DFT results

formula	space group	system	expt.	method	remark	result
Pt₂HgBi intermetallic	P6̄m2	-	-	r2SCAN with the coupling to phonons	-	Sommerfeld coefficient γ in r2SCAN 5.22 mJ/(mol K²)
Sn₉Si₁₆O₃₀S₂₀	C2	compare: mixture	-	DFT-PBEsol	-	band gap in PBEsol 1.35 eV
φ-AgIn₂	-	(101)-oriented surface, 6.7 Å thick layer	-	PW91	doubtful: it includes the strain energy of another functional's geometry	surface energy 0.46 J/m2
B11 TiAg	P4/nmm	+1.5% biaxial strain in the (001) plane	-	DFT-r2SCAN	-	density of states within about 0.2 eV of the Fermi level 0.400 states/eV per atom; Drude plasma energy (mean over directions) 4.249 eV; Drude plasma energy (in the basal plane) 4.728 eV; Drude plasma energy (along c) 3.073 eV; resistivity times mean free path, ρλ (mean over directions) 19.80 10⁻¹⁶ Ω m²; resistivity times mean free path, ρλ (in the basal plane) 16.88 10⁻¹⁶ Ω m²
hexagonal La2O3	P-3m1	-	-	DFT-PBEsol	-	lowest optical phonon at the zone centre (negative if imaginary) 104.0 cm⁻¹; mean lattice thermal conductivity at 300 K 4.049 W/(m K); lattice thermal conductivity across the c axis at 300 K 4.067 W/(m K); lattice thermal conductivity along the c axis at 300 K 4.011 W/(m K); mean lattice thermal conductivity at 300 K with a single isotope of each element 4.050 W/(m K)
L12 Ni₃Ge	-	+2.4% uniaxial strain parallel to [111]	-	DFT-PBE	-	volume 11.6 Å³/atom
SrCaTl₄In₂ intermetallic	I4/mmm	-	-	DFT-r2SCAN	-	formation energy -0.32 eV/atom
InSbO4	I41md	-	-	DFT-r2SCAN	-	calculated band gap 1.15 eV
PbSn(OH)₄	C2	-	-	r2SCAN+rVV10	-	volume 12.2 Å³/atom
Cu3Au-type Pt₃Sn	-	-	volume = 16.00 Å³/atom (diffraction)	DFT-PBE	-	volume 16.7 Å³/atom
cesium lithium thorium telluride CsLiThTe₃	Cmcm	element: Cs	-	DFT-PBEsol	-	lowest frequency by PBEsol among the optical phonons at the zone's centre and the waves that double the cell 17 cm⁻¹
CsCl-type NiGa	-	-	-	DFT-PBE	-	bulk modulus 152 GPa
PtICl	Pc	-	-	r2SCAN+rVV10	-	net magnetic moment 0.00 μB/atom
PtAg intermetallic	P4/mmm	with the lattice vectors of PtZn	-	DFT (LDA)	-	density of states within about 0.2 eV of the Fermi level 0.804 states/eV per atom; mean Fermi velocity 4.672 10⁵ m/s; Drude plasma energy (mean over directions) 7.462 eV; Drude plasma energy (in the basal plane) 7.434 eV; Drude plasma energy (along c) 7.517 eV; resistivity times mean free path, ρλ (mean over directions) 6.950 10⁻¹⁶ Ω m²
manganese iron tantalum oxide Mn₂FeTaO₆	R3	neutral point defect V_{O}, O-rich	-	r2SCAN+U	-	formation energy 4.36 eV
sodium molybdenum oxide Na₂MoO₄	Fddd	-	Na2MoO4 (cubic, H1_1 type, Fd-3m): density = 3.6 g/cm³	DFT-PBEsol	-	density 3.24 g/cm³
lanthanum vanadium iron boride LaVFeB₆	Imm2	-	-	DFT-r2SCAN	-	formation energy -0.55 eV/atom
rubidium copper gallium telluride Rb₂Cu₃GaTe₄	C222	-	-	HSEsol	-	formation energy -0.60 eV/atom
sodium nickel fluoride NaNiF₄	P2₁/c	-	-	r2SCAN+U	-	density 3.66 g/cm³; energy above competing phases 14 meV/atom
BaCO₃	R3m	-	BaCO3 (Pnma): density = 4.3 g/cm³ (synthetic)	r2SCAN+rVV10	-	density 4.55 g/cm³; energy above competing phases 18 meV/atom; cohesive energy 6.17 eV/atom
cesium thallium bismuth sulfide CsTlBi₂S₄	P2/m	-	-	r2SCAN+rVV10	-	density 6.43 g/cm³; energy above competing phases 12 meV/atom; cohesive energy 3.27 eV/atom
yttrium ruthenium cadmium hydride YRuCdH₆	F4̄3m	-	-	DFT-r2SCAN	-	formation energy -0.32 eV/atom
CsNaPd4As4	C2/m	-	-	DFT-r2SCAN	-	density 6.24 g/cm³; energy above competing phases 18 meV/atom; cohesive energy 3.47 eV/atom; states at Fermi level 0.30 per eV per atom
Hg₄Te₃S	P4̄3m	-	-	DFT (LDA)	-	transverse speed of sound in a polycrystal 1.281 km/s; elastic Debye temperature 137.1 K
layered α-LiAlO₂	-	-	-	GW (G0W0 from PBEsol)	-	calculated smallest direct gap 9.370 eV
Cs5IBr4	C2/m	-	-	DFT-HSE06	-	calculated least direct gap 5.41 eV
cubic BaZrO3	Pm-3m	-1.5% biaxial strain in the (001) plane	unstrained BaZrO3 (cubic perovskite, Pm-3m): smallest direct gap = 5.3 eV (Γ-Γ)	GW (G0W0 from PBEsol)	-	calculated smallest direct gap 4.982 eV
rutile GeO₂	-	pressurized to 6 GPa	GeO2 (rutile, P42/mnm) at ambient pressure: band gap = 4.68 eV	GW (G0W0 from PBE)	-	calculated smallest direct gap 4.025 eV
lithium holmium fluoride LiHoF₄	Pmma	-	-	r2SCAN+rVV10	-	volume 11.5 Å³/atom
sodium copper iron oxide Na₂CuFe₃O₈	Pm	-	-	DFT-r2SCAN	-	calculated band gap 0.22 eV
plutonium chromium boride PuCr₂B₆	Immm	-	-	PBEsol, Reuss's bound at 300 K	-	Reuss bulk modulus at 300 K by PBEsol 241.7 GPa
Rb2Au3Bi	R3m	-	-	DFT-PBE	-	formation energy -0.29 eV/atom